DFT results

When CuAu3Hf2 (space group P4mm, no. 99) is calculated with GGA-PBEsol, the ΔHf is -0.49 eV atom⁻¹.

When a random alloy of SnS0.25Se0.75 (space group Pnma) is calculated with HSE, the calculated E_gap with SO coupling is 1.05 eV, the calculated smallest direct band-gap energy Eg,dir is 1.34 eV and the calculated band gap bowing parameter is 0.02 eV. As measured, undoped SnS0.25Se0.75 (alloy, Pnma) has a band gap of 0.94 eV (300 K).

We ran r²SCAN on crystalline HfZrC2 on amorphous HfO2 with 7 O/nm² between them (remark: a learned potential made the glass) and found that its work function of the metal surface exposed by separating the interface is 5.135 eV.

When Cd2SiGeN4 (space group I-4, no. 82) (superlattice with 1/1 periodicity) is calculated with PET-OMAD-S (machine-learned potential), the Hill-averaged shear modulus GH is 72.97 GPa, the E_VRH is 191.1 GPa, the maximum phonon frequency at Γ (simulation cell) is 821.9 cm-1, the VRH Poisson's ratio is 0.309, the vL (polycrystal) is 6.425 km s⁻¹ and the polycrystalline shear wave velocity is 3.374 km s⁻¹.

When CsCrVI6 (space group P312) is calculated with r2SCAN+U+rVV10, the effective valence band density of states (300 K) is 7.2e+20 per cm³, the valence-band separation Ev1 − Ev2 within the VBM spin channel is 0.01 eV and the energy spacing ΔE between the α- and β-spin valence-band tops is 0.70 eV.

We ran r2SCAN+U on MnCo3La4O12 (space group P-1, no. 2) and found that its rms atomic displacement of lanthanum per Cartesian direction at 0 K is 0.034 Å, its rms atomic displacement of cobalt per Cartesian direction at 0 K is 0.036 Å, its rms atomic displacement of manganese per Cartesian direction at 0 K is 0.034 Å and its rms atomic displacement of oxygen per Cartesian direction at 0 K is 0.058 Å.

We ran r2SCAN+rVV10 on TiFrSe2 (space group C2/c, no. 15) and found that its CBM effective mass is 1.90 m₀.

When Mg(Y) in YPS4 (space group I4_1/acd, no. 142) (8a position with (x, y, z) = (0, 0.25, 0.38)) is calculated with r2SCAN with HSE06 band edges, the zero-phonon transition energy for electron capture by the q = 0 defect is 2.43 eV, the Franck-Condon shift dFC for capture of an electron by a center of charge 0 is 0.51 eV, the average vibrational quantum for electron capture by a centre of charge 0 is 38 meV, the configuration-coordinate crossing-point barrier for electron capture by the 0 charge state is 1.78 eV, the Eem (radiative e⁻ capture, initial charge 0) is 1.91 eV and the luminescence band width at 300 K for capture of an electron by the defect with charge 0 is 0.42 eV.